First-principles data

YRuO6Cl in Pc
functional: r2SCAN+rVV10
highest magnetic moment on any atom: 0.89 Bohr magnetons
magnetic polarization J: 0.00 T

Cu2NiPd4 in C2/m
functional: PBEsol+DMFT
long-time d-shell moment in the paramagnet (maximum over sites): 0.845 Bohr magnetons
largest instantaneous d-shell magnetic moment: 1.046 Bohr magnetons

Hg4C4PN7 in P1
functional: DFT (LDA)
remark: doubtful: it includes the strain energy of another functional's geometry
formation energy from the elements: 0.34 eV per atom

Mg3Ni2RhIn3 in P-62m
functional: DFT (r2SCAN)
intraband plasma frequency: 4.62 eV
rms Fermi velocity ⟨v_F²⟩^(1/2): 5.58 ×10⁵ m/s
ρ0 × λ: 14.0 ×10⁻¹⁶ Ω m²
minimum plasma frequency: 4.59 eV
Drude plasma energy (maximum over directions): 4.64 eV
electrical resistivity times electron mean free path (ρ·λ) for transport along the best axis: 11.4 ×10⁻¹⁶ Ω m²

aluminum arsenide/MgSSe (Se content 50%) heterojunction (substrate: Ge(110))
functional: HSE06+SOC
valence band offset ΔEv (positive if lower in MgS0.5Se0.5): 1.734 eV
calculated band gap Eg of AlAs: 1.967 eV
calculated band gap Eg of MgS0.5Se0.5: 3.842 eV

Ca3(BO3)2 in Pnnm
functional: DFT (r2SCAN)
atomic volume: 12.4 Å³ per atom
expt.: Ca3(BO3)2 (R-3c): volume 11.59 Å³/atom (diffraction)

TmMo6Se8 in R-3, (10-11) surface, ending in half a plane of Tm over Se
functional: DFT (r2SCAN)
scalar surface stress ½ Tr f (positive if tensile): -1.5 N/m

BaMg3TiN4 in Cm, calculated at 300 K
functional: DFT (r2SCAN)
lattice thermal conductivity along the a axis within a single 100 nm grain: 4.2 W/(m·K)
grain-interior phonon thermal conductivity parallel to b at 100 nm grain size: 8.0 W/(m·K)
lattice thermal conductivity along the c axis within a single 100 nm grain: 4.1 W/(m·K)

ordered NiGe0.75Si0.25 in P2_1/m, calculated at 300 K
functional: DFT (r2SCAN)
cubic anharmonic force as a percentage of the harmonic force at classical thermal displacements: 20
4ph percentage of the scattering rate of heat-carrying modes: 4
percentage contribution of tunneling to thermal conductivity: 5

GaMnIr2 in P4/mmm, spins parallel
functional: DFT (LDA)
atomic volume: 13.4 Å³ per atom

CsSmP4O12 in P2_1/c
functional: DFT (r2SCAN)
modulus of elasticity in shear: 37.5 GPa
elastic modulus (E): 93.3 GPa
transverse contraction ratio: 0.24
density: 3.95 g/cm³
bulk modulus: 58.4 GPa
A^U: 0.52

CuAg2Zn3 in Cmmm
functional: DFT (r2SCAN)
principal EFG component Vzz at the Cu site: 0.49 ×10²¹ V/m²
Cu-site field-gradient asymmetry parameter: 0.44
absolute value of the nuclear quadrupole coupling constant of copper: 2.63 MHz
highest pure quadrupole resonance frequency of copper: 1.36 MHz